First-principles data

| formula | symmetry | case | experiment | method | cell volume per atom [Å³ per atom] |
|---|---|---|---|---|---|
| Cs2PtSe2 | Immm | - | - | r²SCAN+rVV10 | 32 |
| Ba₄Cu₅LiO₁₄Y₂ | #42 | - | - | r2SCAN | 13 |
| Al₆MoTi | #123 | - | - | r2SCAN | 15 |
| CdPb4SeTe4 | Imm2 | - | - | r2SCAN | 34 |
| BeCsScSe₃ | #63 | - | - | r²SCAN+rVV10 | 26 |
| ScSn | Cmcm | - | - | HSEsol | 23 |
| KRbGa2F6 | P1 | - | - | r2SCAN | 18 |
| NbO₄Ti | #65 | - | - | r2SCAN | 11 |
| Be7C2N2 | Fd-3m | - | - | r²SCAN+rVV10 | 7 |
| HPd | #225 | - | volume 8.52 Å³/atom (diffraction) | r2SCAN | 9 |
| Ga₂ScTi | #123 | - | - | r2SCAN | 17 |
| MoO₈P₂ | #164 | - | - | r²SCAN+rVV10 | 12 |
| Sn₀.₀₅₁W₀.₉₄₉S₂ | #160 | substitutionally disordered alloy | - | r²SCAN+rVV10 | 18 |
| AgBi₃Ca₂Ni₄ | #115 | - | - | vdW-DF3-opt1 | 20 |
| CeMgSn | #62 | - | - | r2SCAN | 28 |
| CrMgS₄Ti | #74 | - | - | r2SCAN | 19 |